Computed values

With DFT (PBEsol), we obtain for LiZnGe [P63mc] (remark: without LO-TO splitting) a highest phonon wavenumber at q = 0 (without LO–TO splitting) of 322 cm-1.
With PET-OMat-S (machine-learned potential), we obtain for Ga2AlAs3 [I-4m2] (remark: without LO-TO splitting) a highest phonon wavenumber at q = 0 (without LO–TO splitting) of 363 cm-1.
Calculations on Na2ZnGe [F-43m] with DFT (PBEsol) (remark: without LO-TO splitting) yield a highest phonon wavenumber at q = 0 (without LO–TO splitting) of 214 cm-1.
Calculations on AuGa2 [Fm-3m] (-2.4% uniaxial strain along [001]) with DFT (PBEsol) (remark: without LO-TO splitting) yield a highest phonon wavenumber at q = 0 (without LO–TO splitting) of 153 cm-1.
Calculations on CuRu3Al2 [P-3m1] with PET-OMAD-S (machine-learned potential) (remark: without LO-TO splitting) yield a highest phonon wavenumber at q = 0 (without LO–TO splitting) of 342 cm-1.
With PET-OMAD-S (machine-learned potential), we obtain for Al3P2N [P3m1] (remark: without LO-TO splitting) a highest phonon wavenumber at q = 0 (without LO–TO splitting) of 662 cm-1.
With MACE-MPA-0 (machine-learned potential), we obtain for AlB2N2P [I-4m2] (remark: without LO-TO splitting) a highest phonon wavenumber at q = 0 (without LO–TO splitting) of 649 cm-1.
With PET-OMAD-S (machine-learned potential), we obtain for YCo2Si2 [I4/mmm] (remark: without LO-TO splitting) a highest phonon wavenumber at q = 0 (without LO–TO splitting) of 415 cm-1.
Calculations on Sr3Ru(CN)4 [P1] with r²SCAN+rVV10 (remark: without LO-TO splitting) yield a highest phonon wavenumber at q = 0 (without LO–TO splitting) of 1887 cm-1.
Calculations on Ta3HfC4 [Pm-3m] with DFT (PBEsol) (remark: without LO-TO splitting) yield a highest phonon wavenumber at q = 0 (without LO–TO splitting) of 662 cm-1.
Calculations on Ta2WCN2 [P3m1] with DFT (PBEsol) (remark: without LO-TO splitting) yield a highest phonon wavenumber at q = 0 (without LO–TO splitting) of 721 cm-1.
Calculations on thortveitite-type Y2Si2O7 with DFT (PBEsol) (remark: without LO-TO splitting) yield a highest phonon wavenumber at q = 0 (without LO–TO splitting) of 1067 cm-1.
With DFT (PBEsol), we obtain for half-Heusler ScAuSn [F-43m] (at 1 GPa) (remark: without LO-TO splitting) a highest phonon wavenumber at q = 0 (without LO–TO splitting) of 212 cm-1.
Calculations on KLaSn2O6 [P4/mmm] with PBEsol+U (remark: without LO-TO splitting) yield a highest phonon wavenumber at q = 0 (without LO–TO splitting) of 732 cm-1.
Calculations on Na2HgSe2 [Ibam] with r²SCAN+rVV10 (remark: without LO-TO splitting) yield a highest phonon wavenumber at q = 0 (without LO–TO splitting) of 200 cm-1.
With DFT (PBEsol), we obtain for B2 SbIn (remark: without LO-TO splitting) a highest phonon wavenumber at q = 0 (without LO–TO splitting) of 85 cm-1. In the lab, SbIn (zinc blende, F-43m) shows a highest zone-centre phonon of 180 cm⁻¹ (Raman spectroscopy).